DFT results

ordered BaGa2Sn0.5Ge1.5 [P-4m2, tetragonal] / DFT (r2SCAN) / states at the Fermi level per eV per atom of its element (Ba 5d) 0.29 / states at the Fermi level per eV per atom of its element (Ga 4s) 0.086 / states at the Fermi level per eV per atom of its element (Ga 4p) 0.25 / states at the Fermi level per eV per atom of its element (Sn 5s) 0.057 / states at the Fermi level per eV per atom of its element (Sn 5p) 0.31 / states at the Fermi level per eV per atom of its element (Ge 4s) 0.048
Y3Au2Al7 [Cmmm, orthorhombic] / DFT (r2SCAN) / permittivity at 633 nm (ε1) 1.3 / permittivity at 633 nm (ε2) 17
Y2Sc2Si2N [I4/mmm, tetragonal] / DFT (r2SCAN) / plasma frequency 2.18 eV / rms Fermi velocity 2.32 ×10⁵ m/s / resistivity times mean free path 28.5 ×10⁻¹⁶ Ω m² / lowest plasma frequency 2.02 eV / highest plasma frequency 2.26 eV / resistivity times mean free path along best axis 26.2 ×10⁻¹⁶ Ω m²
Y3Pd4Ge4 [Immm, orthorhombic] / DFT (r2SCAN) / volume 18.7 Å³ per atom
Sr6ZrO8 [Fm-3m, cubic], zirconium on the strontium site, at the defect's most favorable μ limit / r²SCAN with HSE06 band edges (remark: further charges may be stable) / formation energy with Fermi level at valence band top (charge +2) -6.84 eV
CaMg2Zn [Cmcm, orthorhombic] / DFT (r2SCAN) / plasma frequency 4.83 eV / rms Fermi velocity 6.36 ×10⁵ m/s / resistivity times mean free path 14.4 ×10⁻¹⁶ Ω m² / lowest plasma frequency 3.92 eV / highest plasma frequency 5.23 eV / resistivity times mean free path along best axis 11.9 ×10⁻¹⁶ Ω m²
Au2AgGa [P4/mmm, tetragonal] / PET-OMat-S (machine-learned potential) / lowest optical phonon at the zone centre (negative if imaginary) 49.17 cm⁻¹
Sc6IrAg5 [Cmmm, orthorhombic] / DFT (r2SCAN) / interband ε2 (0.5 eV) 64 / interband ε2 (0.75 eV) 22 / interband ε2 (1 eV) 12 / interband ε2 (1.25 eV) 10 / interband ε2 (1.5 eV) 10 / interband ε2 (2 eV) 8.0
Y2Pd3ZnGa4 [P-4m2, tetragonal] / DFT (r2SCAN) / nearest neighbours (Pd–Ga) 2.45 Å / nearest neighbours (Zn–Ga) 2.53 Å / nearest neighbours (Y–Pd) 3.16 Å
Sb2TeSe2 [Pnma, orthorhombic] / r²SCAN+D4 / volume 30.0 Å³ per atom [measured: Sb2TeSe2 (R3m): volume = 28.79 Å³/atom (diffraction)]
Ca4TbO(BO3)3 [Cm, monoclinic] / DFT (r2SCAN) / largest Pockels coefficient 2.22 pm/V / largest n3r 11.9 pm/V / largest n3r over the permittivity along the field 1.12 pm/V
Sr2ZnBr6 [P2_1/c, monoclinic] / r²SCAN+rVV10 / energy above hull 15 meV/atom / cohesive energy 3.55 eV/atom / density 4.60 g/cm³